## rock-salt HfN (space group Fm-3m)
SCAN results
B_0: 296 GPa
experimental value: bulk modulus 260 GPa

## BaPd2Sb2 (space group P4/nmm)
r²SCAN results
reflectance at 450 nm: 27 %
reflectance at 550 nm: 41 %
reflectance at 633 nm: 57 %
reflectance at 650 nm: 57 %

## Ba2Ag4Ga3Sn (space group P-4m2)
r²SCAN results
C_abs/V of a small sphere in water (400–700 nm): 28 μm²/μm³
C_abs/V of a small sphere in water (700–1350 nm): 4.9 μm²/μm³

## YPO4·2H2O (space group C2/c)
r2SCAN+rVV10 results
theoretical smallest direct band-gap energy E_g,dir: 6.57 eV

## Zr3NiAu2Al3 (space group P-62m)
r²SCAN results
density of electronic states at ε_F: 0.35 per eV per atom

## titanium(0001) deposited on silicon carbide (11−20) (4H type)
r2SCAN+rVV10 with HSE06 band edges results
electron Schottky barrier: 1.29 eV
experimental value: Ti on SiC: Schottky barrier for electrons 1.1 eV (300 K, n-type; average where reported values spread)

## TiSe (space group Pnma), +0.8% uniaxial strain along [001]
r²SCAN results
density of states N(E) averaged over approximately E_F ± 0.2 eV: 0.527 states/eV per atom
elastic strain energy: 0.412 meV/atom
σ (uniaxial, tension positive): 1.003 GPa

## ordered Ba0.25Sr0.75S (space group Cmmm), at 600 K
r2SCAN+rVV10 results
median mean free path of heat carriers: 34 nm
median group velocity v_g of the heat carriers: 2.4 km/s
median phonon lifetime (heat-carrying modes): 12 ps

## CuIrO2 (space group R-3m), temperature: 300
r²SCAN results
lattice thermal conductivity along the most conductive direction at 300 K (BTE, r2SCAN): 86.65 W m-1 K-1
mean κ_lat at 300 K with no phonon–isotope scattering (r2SCAN phonon BTE): 81.68 W m-1 K-1
4ph scattering rate Γ_4ph normalised by the total rate for heat-carrying modes at 300 K (BTE with r2SCAN force constants): 15.2 %
cutoff MFP giving half of the total lattice thermal conductivity at 300 K by the BTE with the r2SCAN meta-GGA: 139.2 nm
lattice thermal conductivity κ_a at 300 K from r2SCAN BTE calculations: 86.65 W m-1 K-1
b-axis κ_l at T = 300 K obtained by solving the BTE with the r²SCAN functional: 86.65 W m-1 K-1

## C10H16Cl2N4O8 (space group P-1)
r2SCAN+rVV10 results
splitting of the top two valence bands: 0.09 eV

## film of tetragonal iron palladium (001) on fcc copper(110), lattice match 3
r2SCAN+rVV10 results
work of separation: 3.48 J m-2
minimum distance across the interface d_min: 2.37 angstrom
CPD: -0.0866 eV

## hcp Co (space group P63/mmc)
r²SCAN results
thermal pressure coefficient along the a axis at 300 K: 9.6 MPa/K
thermal pressure coefficient along the b axis at 300 K: 9.6 MPa/K
compressive thermal stress along c per unit temperature rise in a fixed cell at 300 K: 11.4 MPa/K

## Sr2HfS4 (space group Pbam)
r2SCAN and r2SCAN+rVV10 results
clamped-ion dielectric permittivity ε(∞): 5.44
ionic contribution to the dielectric constant: 34.2
optical index n: 2.33
refractive index anisotropy (Δn): 0.196
below-gap reflectance: 0.160
electronic polarisability: 24.6 Å³ per formula unit

## La2Rh3Ge (space group R-3m), on the lattice of Y2Rh3Ge
r²SCAN results
ρ_ab (phonon-limited, 300 K): 31.27 μΩ cm
c-axis electron-phonon resistivity at 300 K: 16.80 μΩ cm
electron-phonon coupling constant λ: 0.449
electronic MFP λ_e (T = 300 K): 5.981 nm

## Sr2CaAlO4F (space group Fmmm)
r²SCAN results
B_0: 106 GPa

## CuMnFeS4 (space group P4122)
r²SCAN results
volume dependence of the magnetic moment, ∂ln m/∂ln V: 0.67
bulk modulus B: 87.1 GPa

## Cu2GaAlS4 (space group I-42m)
r²SCAN results
Fröhlich α (electrons): 0.343
electron polaron binding energy: 15 meV
polaron-renormalized electron effective mass: 0.26 m_e
hole Fröhlich coupling constant: 0.659
polaron binding energy E_p (holes): 29 meV
polaron mass for holes: 1.0 m_e

## BaCrN3 (space group P21/m), (001) surface, ending in N over N and Ba
r²SCAN results
sphere-integrated magnetic moment of the topmost chromium atoms: 0.97 Bohr magnetons

## Ti8Co2PdSb4 (space group I-42m)
r²SCAN results
absolute value of the spin moment μ_S at the Ti site (SOC included): 0.34 Bohr magnetons

## Cs3AsSe4 (space group Pnma), (001) surface plane, outermost layer Cs, subsurface Se, 2 Se, As and 2 Cs
r2SCAN+rVV10 results
E_surf: 0.4 J m-2

## CaLaAgF6 (space group P3), holes in the valence band
r2SCAN+SOC results
remark: The holes are so heavy that they may hop rather than move in bands, which the calculation assumes
maximum PF/τ at 300 K: 3.3 ×10¹⁰ W/(m K² s)
maximum PF/τ at 600 K: 2.4 ×10¹⁰ W/(m K² s)
maximum PF/τ at 900 K: 2.0 ×10¹⁰ W/(m K² s)

## TiWC2 (space group P63/mmc), spin-orbit: if heavy
the bands' velocities (r2SCAN, with PBEsol's spin-orbit correction) results
r2SCAN plasma energy including any spin-orbit correction: 1.95 eV

## Y3Si5/gallium nitride (0001) stack
r²SCAN results
γ_int: 0.71 J m-2

## RbAuS (space group Cmcm), at 300 K
r2SCAN+rVV10 results
median velocity of phonons carrying heat along the best-conducting direction: 1.5 km/s
median lifetime of the phonons responsible for heat conduction along the easiest heat-flow direction: 7.4 ps